{"compound": "beta-GaSe", "system": "2D sheet, 2-layer slab", "method": "PET-OMat-S+D3(BJ) (machine-learned potential)", "cleaving energy [J/m²]": 0.30}
{"compound": "ZnCuCa2", "space_group": "Amm2, no. 38", "method": "r2SCAN meta-GGA", "average volume per atom [Å3/atom]": 25.0}
{"compound": "WSn3O8", "space_group": "Immm, no. 71", "method": "DFT (PBEsol)", "average distance from W to its 6 nearest neighbors [Å]": 1.988}
{"compound": "Mo2BaP2", "space_group": "Immm, no. 71", "method": "PBEsol with the coupling to phonons", "Sommerfeld constant γ [mJ/(mol K²)]": 5.04}
{"compound": "Sc2Os", "space_group": "I4/mmm", "method": "phonons alone in PBEsol, at 300 K", "electron mean free path λ (300 K) [nm]": 18.2}
{"compound": "GaLi5Se4", "space_group": "I-42m, no. 121", "method": "HSEsol", "calculated lowest direct bandgap [eV]": 3.73, "ρ_calc [g/cc]": 3.40, "formation energy ΔE_cp relative to the most competing phases [meV atom⁻¹]": 17, "measured": "GaLi5Se4 (monoclinic Li5GaS4-type, P21/m): band gap = 3.2 eV (powder, diffuse reflectance spectroscopy)"}
{"compound": "cuprite-type Ag2O (111)", "system": "13.6 Å thin film", "method": "PBE+D3(BJ)", "CBM depth below vacuum [eV]": 4.67}
{"compound": "K4CaC3N6", "space_group": "Im-3m, no. 229", "method": "HSE06 hybrid DFT", "average volume per atom [Å3/atom]": 16.1}